## CaRuPtGe2 (I-4m2)
r2SCAN meta-GGA results
ε1 at 633 nm: 1.1
imaginary part of the dielectric constant at a wavelength of 633 nm: 17

## K₃Ce₂TiSe₆ (C2/m)
HSE06 hybrid DFT results
calculated smallest direct band-gap energy Eg,dir: 2.25 eV

## Sc₃InAl₄N₈ (Pm), O replacing N (ON) (site 3 of 8), with 6.25% oxygen
BLYP results
remark: doubtful: the moment doesn't fit the electron count, so bands are partly filled on this k-mesh
cell spin magnetic moment: 0.595 μ_B
maximum atom-resolved spin moment: 0.140 μ_B

## SrAg₅In (I-4m2)
r2SCAN meta-GGA results
interband contribution to ε2 at 3 eV: 5.4
interband contribution to ε2 at 5 eV: 4.4

## Na₂Ga₂GeO₆ (C2/m), Ga-on-Ge antisite (GaGe)
r2SCAN with HSE06 band edges results
remark: further charges may be stable
acceptor ionization energy (-/0): 1.47 eV
(-/0) thermodynamic transition level below the conduction band edge: 3.68 eV

## ScWMn₄ (F-43m)
r2SCAN meta-GGA results
mean Bader atomic volume of scandium: 10.4 Å^3
mean Bader atomic volume of tungsten: 22.1 Å^3
mean Bader atomic volume of manganese: 14.0 Å^3

## Cs₂Se₃S₂ (C2/m)
r2SCAN+rVV10 results
electronic DOS at the Fermi energy: 0.056 per eV per atom

## NaSr₂NpTe₄ (P2/m)
r2SCAN+rVV10 results
maximum spin moment within an atomic sphere: 3.85 μ_B

## Mg₄Te₃Se (P-4m2), holes
r2SCAN+SOC results
absolute Seebeck coefficient S(T = 300 K) at doping level N = 1e+18 cm⁻³: 502 μV K⁻¹
absolute Seebeck coefficient S(T = 300 K) at doping level N = 1e+19 cm⁻³: 312 μV K⁻¹
absolute Seebeck coefficient S(T = 300 K) at doping level N = 1e+20 cm⁻³: 162 μV K⁻¹
absolute Seebeck coefficient S(T = 300 K) at doping level N = 1e+21 cm⁻³: 63 μV K⁻¹

## Ca₂Pd₂In (Cmmm)
r2SCAN meta-GGA results
interband contribution to ε2 at 3 eV: 6.9
interband contribution to ε2 at 5 eV: 4.3

## Ti₆Nb₂Pd (P-1)
r2SCAN meta-GGA results
Fermi-level DOS projected onto Ti 3d orbitals (per eV per Ti atom): 1.24
Fermi-level DOS projected onto Nb 4d orbitals (per eV per Nb atom): 0.87
Fermi-level DOS projected onto Pd 4d orbitals (per eV per Pd atom): 0.20

## Nb₃MoS₆ (P6₃22)
r2SCAN meta-GGA results
volume per atom: 18 Å^3/atom

## Ga4AlN2As3 (R3m)
DFT-LDA results
remark: doubtful: it includes the strain energy of another functional's geometry
enthalpy of formation: -0.3 eV per atom

## Ba₂Sc₂O₅(100) slab (Pbam), O-terminated, with BaSc and O beneath, from the bulk band edges
HSE06 hybrid DFT results
surface IP: 4.8 eV

## FeB-type MnB, under biaxial strain of -0.75% in the (010) plane
DFT (PBEsol) results
volume per atom: 8 Å^3/atom
expt.: unstrained MnB (Pnma): volume 8.59 Å³/atom (300 K, diffraction)

## SiO2 (P21), at 8 GPa
DFT (PBEsol) results
remark: without LO-TO splitting
highest optical phonon frequency at Γ: 1263 cm^-1
expt.: SiO2 (P42/mnm) at ambient pressure: highest zone-centre phonon 966.2 cm⁻¹ (Raman)

## Pm-3m TiRe(100) on top of I-4 ZnIn₂Te₄(001), coincidence cell 2
r2SCAN+rVV10 results
shortest distance across the interface: 2.67 Å
dipole potential step across the interface: -0.0173 eV

## Ti₂IrPdCu₂Al₂ (P-4m2)
r2SCAN meta-GGA results
electronic DOS at the Fermi energy: 0.57 per eV per atom

## Zr₄RhPd (Cmmm)
r2SCAN meta-GGA results
NN Zr–Pd separation: 2.87 Å
NN Zr–Rh separation: 2.87 Å

## Li₂CdPb (F-43m)
r2SCAN meta-GGA results
shear modulus G: 16.2 GPa
E-modulus: 42.4 GPa
Poisson's ratio (μ): 0.31
ρ: 6.69 g/cm³
bulk modulus: 36.4 GPa
universal elastic anisotropy (AU): 6.7

## Cs₂TlSbBr₆ (P2₁/c)
r2SCAN shifted to the HSE06 gap+SOC results
calculated offset of the absorption onset above the band gap: 0.31 eV
threshold energy for direct absorption of 10 per micrometer: 2.61 eV
589 nm absorption coefficient due to k-conserving transitions: 4.2 per μm
ideal PCE at 0.5 μm absorber thickness (direct transitions only): 24.2 %

## SrCuSeF (P4/nmm), neutral Cu monovacancy (VCu), μ_Cu at the Cu-rich limit
r2SCAN meta-GGA results
unrelaxed defect formation energy: 0.13 eV

## AgGaAl₂ (C2/c)
r2SCAN meta-GGA results
Ag 4d electron count per atom (filled states): 9.7
occupied Ag 4d band center relative to the Fermi level: -5.92 eV
Ga 4s electron count per atom (filled states): 1.2
occupied Ga 4s band center relative to the Fermi level: -6.01 eV
Ga 4p electron count per atom (filled states): 2.2
occupied Ga 4p band center relative to the Fermi level: -4.31 eV

## Al₂Se₂S (I4₁md), calculated at 600 K
r2SCAN+rVV10 results
phonon thermal conductivity: 1.9 W/m·K
isotopically pure lattice thermal conductivity: 1.9 W/m·K
lattice thermal conductivity at a grain size of 100 nm: 1.3 W/m·K
phonon thermal diffusivity Dph: 1.3 mm²/s
isochoric heat capacity Cv: 1.49 MJ/(m³ K)
heat-capacity-weighted relative anharmonic linewidth (% of phonon frequency): 4.4